## XeF2 (space group I4/mmm, No. 139)
vdW-DF3-opt1 results
V/N: 20.2 A^3/atom

## MgCrB4 (space group Immm)
r2SCAN meta-GGA results
V/N: 8.5 A^3/atom

## Ta2ZrSi3C6 (space group P3m1, No. 156)
r2SCAN meta-GGA results
V/N: 12.6 A^3/atom

## HfNbRu2N4 (space group P3m1, No. 156)
r2SCAN+rVV10 results
V/N: 12.2 A^3/atom

## Ba2Au3Sn4Sb (space group P-4m2, No. 115)
r2SCAN meta-GGA results
V/N: 27.7 A^3/atom

## MgHfB4 (space group P6/mmm)
GGA-PBEsol results
V/N: 9.7 A^3/atom

## Sr3Pt3Cu (space group C2/m, No. 12)
r2SCAN meta-GGA results
V/N: 24.8 A^3/atom

## Sc2GaSn3 (space group Amm2, No. 38)
r2SCAN meta-GGA results
V/N: 22.2 A^3/atom

## CO2 (space group Pnma, No. 62)
SevenNet-0+D3(BJ) (machine-learned potential) results
V/N: 13.8 A^3/atom
experimental value: CO2 (Pa-3): volume = 14.82 Å³/atom (150 K, diffraction)

## Mn3ZnO4 (space group P-43m, No. 215)
r2SCAN meta-GGA results
remark: not the ground state
V/N: 13.0 A^3/atom

## SrAuZn2Si (space group Fmm2, No. 42)
HSE12+SOC results
V/N: 20.2 A^3/atom

## CaGe3S4 (space group Pm), -2.4% biaxial strain in the (010) plane
DFT-LDA results
remark: doubtful: the cells may differ in a second way, such as a distortion that only some of them made, so their differences needn't come from the stated change
V/N: 18.9 A^3/atom

## InTiVBr6 (space group C2, No. 5)
r2SCAN+U+rVV10 results
V/N: 30.8 A^3/atom

## Sc4Rh5In (space group P4/mmm, No. 123)
PET-OMAD-S+D3(BJ) (machine-learned potential) results
V/N: 15.5 A^3/atom

## NbPdP2 (space group Pnma, No. 62)
r2SCAN meta-GGA results
V/N: 15.0 A^3/atom

## ZnSi3P2 (space group I-4m2, No. 119)
r2SCAN meta-GGA results
V/N: 19.4 A^3/atom

## LuGaO3 (space group Imma, No. 74)
GGA-PBEsol results
V/N: 10.9 A^3/atom

## P0.067Ga0.933N (space group P63mc, No. 186), disordered solid solution
r2SCAN meta-GGA results
remark: The cell didn't keep the structure that is given, since its atoms moved up to 0.9 Å from their sites, so its values are those of a distorted form; The semilocal gap was 1.04 eV narrower at other k-points than at the end members' valleys, so the gap is too wide by about that
V/N: 11.4 A^3/atom

## Cr6PdGa4 (space group P4/mmm, No. 123)
r2SCAN meta-GGA results
V/N: 14.6 A^3/atom

## In3Ga5P6As2 (space group R3m)
PET-OMAD-S (machine-learned potential) results
V/N: 22.7 A^3/atom

## CoCuSn2 (space group P-3m1, No. 164)
r2SCAN meta-GGA results
V/N: 17.6 A^3/atom

## K3Rb3H4Br2 (space group C2, No. 5)
GGA-PBEsol results
V/N: 29.4 A^3/atom

## Ti3W3Ge2Si (space group P-62m, No. 189)
r2SCAN meta-GGA results
V/N: 15.4 A^3/atom

## Be2Zn3S5 (space group R3m, No. 160), -1.2% [0001] uniaxial strain
GGA-PBEsol results
V/N: 17.1 A^3/atom